Q: What does r2SCAN give for TiTa4Mo5 (#123)?
A: The formation energy per atom is -0.2 eV per atom.

Q: What does r2SCAN give for Cu2SnSeS2 (#36)?
A: The first moment of the normalized phonon density of states is 170 cm^-1, the Debye characteristic temperature from the first moment of the phonon spectrum is 325 K, the largest gap in the phonon spectrum is 43 cm^-1, the zero-point energy is 31.6 meV atom⁻¹ and the constant-volume specific heat capacity at 298 K is 0.359 kJ/(kg K).

Q: What does r2SCAN give for Ba3Al2F12 (#58)?
A: The rms vibrational amplitude of F in the a direction at 298 K is 0.119 Å, the rms displacement u_rms of F along [010] at T = 298 K is 0.122 Å and the r.m.s. amplitude of thermal vibration of F along the c-axis at T = 298 K is 0.108 Å.

Q: What does r2SCAN give for Zr2NbIn (#123)?
A: The modulus of rigidity (G) is 44.0 GPa, the E-modulus is 117 GPa, the Poisson ratio is 0.32, the volumetric mass density is 7.59 g/cm^3, the incompressibility K is 109 GPa and the universal anisotropy index A^U is 0.67.

Task: estimate the r²SCAN+U result for BaFe2(PO4)2 (#1).
Answer: incompressibility 75 GPa

Q: What does HSE06 give for C12H8CuN4O2 (#4)?
A: The computed VBM–CBM gap is 3.1 eV.

Task: estimate the r²SCAN+rVV10 result for TiN(001) on Nb2C(01−11) (anti-CdI2 structure).
Answer: interface separation energy 3.01 J m-2, min(W_sep, 2γ_metal) 3.01 J m-2, contact angle (CA) 46.4 ° and separation between the metal and substrate slabs 2.07 Å

Task: estimate the r²SCAN+U shifted to the HSE06 gap result for Co3B7O13Cl (#161).
Answer: ordinary refractive index at 589 nm 1.76 and index of refraction along c at a wavelength of 589 nm 1.74

Q: What does HSE06 give for monoclinic double perovskite Sr2CaMoO6?
A: The computed minimum direct band gap is 3.83 eV and the computed E_gap with SO coupling is 3.78 eV.
Experiment gives it a band gap of 2.7 eV (powder, diffuse reflectance) and an optical gap of 2.7 eV (at room temperature, from the onset of optical absorption).

Q: What does PBEsol give for TiCo2Al2 (#160) (uniaxially strained by -3% along [0001])?
A: The mean transverse strain ε_trans is 1.190 %.

Task: estimate the HSE06 result for CsKEu2Sb2 (#99).
Answer: computed VBM–CBM gap 1.3 eV

Task: estimate the r²SCAN with spin–orbit coupling result for Rb2NaP (#194).
Answer: r2SCAN gap with SOC 0.69 eV

Q: What does PET-OMAD-S (machine-learned potential) give for Hf3Ta3Si4 (Amm2) (+2% uniaxial strain along [100])?
A: The V/N is 17 Å3/atom.

Task: estimate the r²SCAN+U result for Fr2NpBr6 (#225).
Answer: V/N 40 Å3/atom

Task: estimate the r2SCAN result for Zr5Mn (#65).
Answer: stiffness coefficient c44 47.7 GPa, stiffness coefficient c55 30.8 GPa and stiffness coefficient c66 42.8 GPa

Task: estimate the Boltzmann equation in PET-MAD, on a structure that the potential relaxed and DFT didn't result for yttrium oxyorthogermanate (#11) (temperature: 300).
Answer: relative weight of the Wigner coherence term in κ_lat at 300 K (BTE with an ML interatomic potential) 5.22 %, relative weight of the four-phonon channel in the scattering of phonons that carry heat, from MLIP-based Boltzmann transport at 300 K 3.1 %, phonon mean free path at 50% cumulative lattice thermal conductivity at 300 K (BTE, machine-learning potential) 49.2 nm, κ_L along a at 300 K (MLIP, BTE) 10.08 W/m·K, MLIP-based phonon thermal conductivity in the b direction at 300 K from Boltzmann transport theory 10.05 W/m·K and κ_L along c at 300 K (MLIP-BTE) 7.67 W/m·K

Task: estimate the r²SCAN+D3(BJ)-ATM result for γ-titanium monoaluminide.
Answer: density of states within about 0.4 eV of the Fermi energy 0.806 states/eV per atom

Task: estimate the r²SCAN+rVV10 result for dilead trioxide (#63).
Answer: vibrational free energy at 50 K 46 meV atom⁻¹, vibrational free energy at 100 K 42 meV atom⁻¹, vibrational free energy at 200 K 25 meV atom⁻¹, vibrational free energy at 298 K -1 meV atom⁻¹, vibrational free energy at 600 K -120 meV atom⁻¹ and vibrational free energy at 1000 K -335 meV atom⁻¹

Q: What does r²SCAN+rVV10 give for RbSrIrCl6 (#149)?
A: The effective mass of holes in the a–b plane is 12 m0 and the hole effective mass along the c axis is 4.0 m0.

Q: What does r²SCAN+D3(BJ) give for KGaGeSe2S2 (#5)?
A: The static k value is 8.

Q: What does r2SCAN give for Pt7Sb (#225)?
A: The density of states at the Fermi level with spin-orbit coupling is 1.03 per eV per atom.

Task: estimate the r2SCAN result for BaCu3Sb2 (#12).
Answer: Cu–Cu nearest-neighbor distance 2.41 Å, distance between the nearest copper and antimony atoms 2.56 Å and distance between the nearest barium and antimony atoms 3.48 Å

Task: estimate the r²SCAN+rVV10 result for single-layer MoSSe (S side down) in contact with Al(111).
Answer: work of adhesion W_adh for rigid separation 0.480 J m-2, sheet-to-surface distance 2.97 Å, contact work function 4.17 eV and shift of the vacuum level caused by the 2D overlayer -0.164 eV

Task: estimate the r²SCAN+rVV10 result for Sc5Sb4Te (#12).
Answer: volumetric mass density 5.54 g/cm^3, energy relative to the most stable decomposition products 4 meV atom⁻¹, cohesive energy of the solid 4.67 eV per atom and density of states at the Fermi level 0.26 per eV per atom

Q: What does r2SCAN give for YPdB4 (I4/mmm)?
A: The unscreened Drude plasma energy is 2.76 eV, the energy of the lowest-lying plasmon is 18.26 eV, the LSPR quality factor −ε′/ε″ (λ = 633 nm) is 0.08, the solar absorptivity of the opaque material is 48 %, the visible light transmission (VLT) through a 10 nm film is 35 % and the width of the hyperbolic region is 0.00 eV.

Q: What does r2SCAN give for Ca2N (R-3m)?
A: The lattice parameter a is 3.591 Å and the cell parameter along the c axis is 19.30 Å.
In experiments on it, a = 3.62 Å.

Q: What does r²SCAN+U give for FeGe(BO3)2 (#2) (at 600 kelvin)?
A: The percentage ratio of third-order to harmonic forces under classical thermal sampling is 17, the percent 4-phonon contribution to τ⁻¹ of heat-carrying phonons is 8 and the percentage contribution of tunneling to thermal conductivity is 6.

Task: estimate the r²SCAN with spin–orbit coupling result for dialuminum tritelluride (#9).
Answer: SOC-induced valence-band spin splitting 4 meV, linear-in-k valence-band spin-splitting parameter 0.15 eV Å and spin-splitting energy ΔE (CB) 53 meV

Task: estimate the r²SCAN+rVV10 result for Sn2Sb (#166).
Answer: transport spin polarization (negative if minority spins dominate) 0.00 %, rms Fermi velocity 5.09 10⁵ m/s, ω_p,min over all directions 1.27 eV, product of bulk resistivity and electron mean free path 139.0 10⁻¹⁶ Ω m², ρλ along the best axis 132.3 10⁻¹⁶ Ω m² and resistivity–mean free path product along the least favorable axis 154.4 10⁻¹⁶ Ω m²

Task: estimate the r2SCAN result for Hf2FeCoIr2Ga2 (#115) (remark: metallic, and in good metals electrons carry most of the heat).
Answer: B/G 2.14, longitudinal elastic wave velocity (v_l) 4.23 km s⁻¹, v_t 2.27 km s⁻¹, v_m 2.54 km s⁻¹, Debye temperature 307 K and minimum lattice thermal conductivity κ_min 0.81 W/m·K

Q: What does r2SCAN give for TiNb3Ga2N2 (P3m1)?
A: The imaginary part of the interband dielectric function at 0.5 eV is 35, the imaginary part of the interband dielectric function at 0.75 eV is 33, the imaginary part of the interband dielectric function at 1 eV is 36, the imaginary part of the interband dielectric function at 1.25 eV is 27, the imaginary part of the interband dielectric function at 1.5 eV is 22 and the imaginary part of the interband dielectric function at 2 eV is 27.

Q: What does r2SCAN give for Na2ZnRh2O6 (#12)?
A: The m_e* is 5.20 m0.